Formula; Symmetry; Case; Method; Result; measured
Hf4TiS6Se4; P3m1; -; HSE06+D3(BJ); theoretical direct gap Eg,dir 0.984 eV; -
Pb4ZnSe2Te3; I4mm; -; HSE06 hybrid DFT; theoretical direct gap Eg,dir 0.941 eV; -
PbCdS2; P3m1; on the lattice of PbCdSe2; LDA+SOC; theoretical direct gap Eg,dir 1.122 eV; -
Mg4AlNbO8; F-43m; -; r2SCAN meta-GGA; theoretical direct gap Eg,dir 4.114 eV; -
BaSr2MgTe4; P2/m; -; HSE06 hybrid DFT; "theoretical direct gap Eg,dir 2.143 eV; hole effective mass (harmonic mean over directions) 0.343 m₀"; -
Ag2ScBO4; I-4; -; CAM-B3LYP; theoretical direct gap Eg,dir 6.153 eV; -
ZnPb3S3Se; R3m; -; sX-LDA; theoretical direct gap Eg,dir 0.638 eV; -
LiCuSc2Se4; I-42m; +5.4% shear strain between [100] and [001]; r2SCAN0; theoretical direct gap Eg,dir 3.495 eV; -
KLuS2; R-3m; on the lattice of KInS2; WC; theoretical direct gap Eg,dir 2.897 eV; -
Al3As2Sb; I-4m2; +1.5% biaxial strain in the (110) plane; HSE06 hybrid DFT; theoretical direct gap Eg,dir 1.754 eV; -
RbO2Cl; Cmcm; -1% biaxial strain in the (001) plane; r2SCAN meta-GGA; theoretical direct gap Eg,dir 3.446 eV; -
Ag2ZnHfTe4; I-4; -; r2SCAN+SOC; theoretical direct gap Eg,dir 1.440 eV; -
In3Ga2AlP6; C222; on the lattice of In3Ga2AlAs6; r2SCANh; theoretical direct gap Eg,dir 1.405 eV; -
CsZn4P3; R-3m; -; HSE12; theoretical direct gap Eg,dir 1.562 eV; -
Cd2Zn4STe2Se3; Cm; -; HSE06 hybrid DFT; theoretical direct gap Eg,dir 1.802 eV; -
ordered Cd0.2Zn0.8S; R3m; on the lattice of CdZn4Se5; HISS; theoretical direct gap Eg,dir 2.803 eV; Cd0.2Zn0.8S (alloy, F-43m): band gap = 3.25 eV (film, 190 nm, optical absorption)
SnPtS2Se2; C2/m; -0.8% uniaxial strain along [001]; optB88-vdW; theoretical direct gap Eg,dir 0.997 eV; -
Mg2ZnN2; I4/mmm; -; DFT-LDA; theoretical direct gap Eg,dir 0.503 eV; -
SrYAgSTe2(010) slab; Cmcm; 21.4 Å film; HISS; theoretical direct gap Eg,dir 1.997 eV; -
CdI2-type HfSe2; -; -0.8% uniaxial strain along [11-20]; HSE06+D3(BJ); "theoretical direct gap Eg,dir 2.001 eV; strain energy 0.647 meV/atom; uniaxial stress (tension positive) -1.042 GPa"; unstrained HfSe2 (1T, P-3m1): smallest direct gap = 2.02 eV (reflectivity)
ZnSbI; Cmcm; nanosheet, 2 layers; HSE06+D3; theoretical direct gap Eg,dir 1.317 eV; -
WCl6; P-31m; -; HSE06 hybrid DFT; theoretical direct gap Eg,dir 2.549 eV; -
Cd4Pb2Se3STe2; C2; -; r2SCAN meta-GGA; theoretical direct gap Eg,dir 1.495 eV; -
InAl3Sb2As2; R3m; on the lattice of InGa3Sb2As2; HSE06 hybrid DFT; theoretical direct gap Eg,dir 0.934 eV; -